First-principles data

Compound & Space group & System & Method & Remark & Result & lab value \\
\hline
HfMnRuRh & F-43m & - & DFT (r2SCAN) & - & Mn spin moment magnitude (with SOC) 3.96 μ_B & - \\
Cs2MoO2S2 & P21/c & - & hybrid DFT (HSE06) & - & calculated energy gap 3.34 eV & - \\
C$_9$H$_7$ClF$_3$NO$_4$S & P-1 & - & r2SCAN+rVV10 & - & effective mass of electrons 4.00 mₑ & - \\
orthorhombic CaVO$_3$ & - & (100) slab & DFT (r2SCAN) & - & surface energy per unit area 1.06 J/m2 & - \\
InAl$_3$N$_4$ & Cm & N$_\text{Al}$, crystallographic site 2a located at 0.5, 0, 0.5 & r2SCAN with HSE06 band edges & further charges may be stable & trap level E$_t$ − E$_v$ (+2/+1) 0.73 eV; trap depth E$_c$ − E$_t$ (+2/+1) 2.77 eV; trap level E$_t$ − E$_v$ (+1/0) 1.74 eV; trap depth E$_c$ − E$_t$ (+1/0) 1.77 eV; trap level E$_t$ − E$_v$ (0/−1) 2.15 eV; trap depth E$_c$ − E$_t$ (0/−1) 1.35 eV & - \\
V$_2$B$_3$ (010) covered by Nb (100) & - & - & r2SCAN+rVV10 & - & work of separation (WoS) 4.84 J/m2; d$_{min}$ (film–substrate) 2.46 angstrom; work function of Nb minus that of V$_2$B$_3$ -0.543 eV & - \\
indium(III) bromide & C2/m & - & HSE06+D3 & - & density ρ 4.508 g/cm^3; nearest-neighbor distance averaged over all atoms 2.688 angstrom; length of lattice vector a 6.791 angstrom; unit cell dimension b 11.75 angstrom; c-axis length 6.902 angstrom; angle β between the conventional lattice vectors a and c 108.5 ° & density 4.74 g/cm³ (monoclinic), a = 6.646, b = 11.641, c = 6.633 Å (diffraction, on the paper's own axes) \\
Al$_3$AsSb$_2$ & I-4m2 & (001)-plane biaxial strain: -1.2% & PET-OMAD-S+D3(BJ) (machine-learned potential) & - & volume 25.8 Å³/atom & - \\
TbMnGe & Pnma & - & DFT (r2SCAN) & metallic, and in good metals electrons carry most of the heat & K/G 1.38; longitudinal sound velocity 4.53 km s⁻¹; shear wave velocity 2.75 km s⁻¹; Debye-averaged speed of sound 3.04 km s⁻¹; Debye temperature (Θ$_D$) 333 K; minimum phonon thermal conductivity 0.76 W/(m K) & - \\
baddeleyite-type hafnia & - & nearest-neighbor C$_\text{O}$–Mg$_\text{Hf}$ pair & hybrid DFT (HSE06) & the host may rearrange around C_O–Mg_Hf(+4); C_O–Mg_Hf(+4) may not be converged & metastable trap level E$_t$ − E$_v$ (+4/+3) 3.40 eV; metastable trap depth E$_c$ − E$_t$ (+4/+3) 2.29 eV & - \\
Li$_3$La(CN$_2$)$_3$ & R3c & - & an estimate of Ce³⁺'s light (r2SCAN+U ΔSCF and a learned potential's force constants, scaled to measurement) & - & estimated Ce³⁺ 5d–4f photoluminescence (PL) energy 2.97 eV & - \\
LaYCu2Si2 & P-3m1 & (10-12) surface, ending in Si over Cu & DFT (r2SCAN) & - & electron work function 3.29 eV & - \\
magnesium cyanamide & R-3m & (01-12) slab & r2SCAN+rVV10 & - & surface energy per unit area 0.69 J/m2 & - \\
ThNbN$_3$ & Cmcm & - & DFT (r2SCAN) & - & splitting of the top two valence bands 0.86 eV & - \\
SrMgAgZn$_2$ & Imm2 & - & DFT (r2SCAN) & - & modulus of rigidity (G) 18.0 GPa; modulus of elasticity in tension 48.1 GPa; Poisson's ratio (μ) 0.33; density ρ 5.20 g/cm^3; B 47.9 GPa; universal anisotropy index (5G_V/G$_R$ + K$_V$/K$_R$ − 6) 0.69 & - \\
CaHfZn$_{17}$ & R3m & - & DFT (r2SCAN) & - & N_3d(E$_F$) of Ca in states/(eV·Ca atom) 0.56; N_5d(E$_F$) of Hf in states/(eV·Hf atom) 0.82; N_3d(E$_F$) of Zn in states/(eV·Zn atom) 0.006 & - \\